Q: What does DFT-PBEsol give for Sc3C2 in R-3m?
A: The mean atomic volume is 16 Å3/atom.

Q: What does DFT (r2SCAN) give for CuGaAl4O8 in F-43m, no. 216?
A: The mean atomic volume is 9 Å3/atom.

Task: estimate the DFT-PBEsol result for BaSr in P-6m2, no. 187.
Answer: mean atomic volume 55 Å3/atom

Q: What does r²SCAN+rVV10 give for CaSnSiS4 in P21/m?
A: The mean atomic volume is 23 Å3/atom.

Task: estimate the DFT (r2SCAN) result for V3Cr3Ga2 in R32.
Answer: mean atomic volume 14 Å3/atom

Task: estimate the DFT (r2SCAN) result for Cu7Zn7In in P21/m (no spin).
Answer: mean atomic volume 13 Å3/atom

Q: What does hybrid DFT (HSE06) give for BaCa2MgSi2O8 in P-3?
A: The mean atomic volume is 12 Å3/atom.
Experiment gives it a volume of 12.38 Å³/atom (diffraction).

Q: What does DFT (r2SCAN) give for Hf6ZnGa in P4/mmm, no. 123?
A: The mean atomic volume is 20 Å3/atom.

Task: estimate the DFT (r2SCAN) result for YCoIrB2 in I-4m2.
Answer: mean atomic volume 13 Å3/atom

Q: What does DFT (r2SCAN) give for Al4AsSb3 in Amm2, no. 38?
A: The mean atomic volume is 28 Å3/atom.

Task: estimate the DFT (r2SCAN) result for Fe3Zn5 in Cmmm, no. 65.
Answer: mean atomic volume 13 Å3/atom

Task: estimate the DFT-PBEsol result for PdPt5 in C2/m, no. 12.
Answer: mean atomic volume 15 Å3/atom